Crystal & Space group & Theory & Formation energy [eV per atom] & expt. \\
\hline
Ir$_{2}$RhS$_{5}$ & P$\bar{1}$ & r2SCAN+rVV10 & -0.45 & - \\
GaHfN & Cmcm & r2SCAN meta-GGA & -0.96 & - \\
MoFe4Ru & F-43m & r2SCAN meta-GGA & 0.14 & - \\
Pd$_{3}$Y & I4/mmm & r2SCAN meta-GGA & -0.84 & Pd3Y (Pm-3m): formation enthalpy -316 kJ/mol (direct synthesis calorimetry) \\
O$_{10}$Sn$_{4}$Ti & P$\bar{1}$ & HSE06 hybrid DFT & -1.97 & - \\
C2H6Zn & P21/c & r2SCAN+rVV10 & -0.07 & - \\
BiMn$_{2}$O$_{6}$Sr & I4mm & r2SCAN meta-GGA & -2.15 & - \\
CdHg$_{2}$S$_{2}$SeTeZn & Pm & PET-OMat-S (machine-learned potential) & -0.36 & - \\
ReRh & Pnma & r2SCAN meta-GGA & -0.18 & - \\
Tm3CrO6 & R-3 & r2SCAN meta-GGA & -3.62 & - \\
O$_{6}$SbTlW & Ima2 & r2SCAN meta-GGA & -1.83 & - \\
Cs4Cu3NiAs4 & P1 & r2SCAN meta-GGA & -0.40 & - \\
Cl$_{2}$HgI & P$\bar{1}$ & r2SCAN+rVV10 & -0.57 & - \\
GaMoPd & P$\bar{6}$m2 & DFT (PBEsol) & -0.12 & - \\
MgCuNiAl & F-43m & HSE06 hybrid DFT & -0.32 & - \\
diniobium pentoxide & P2$_{1}$/c & r2SCAN meta-GGA & -2.86 & Nb2O5 (phase not stated): formation enthalpy -462.96 kcal/mol (298 K) \\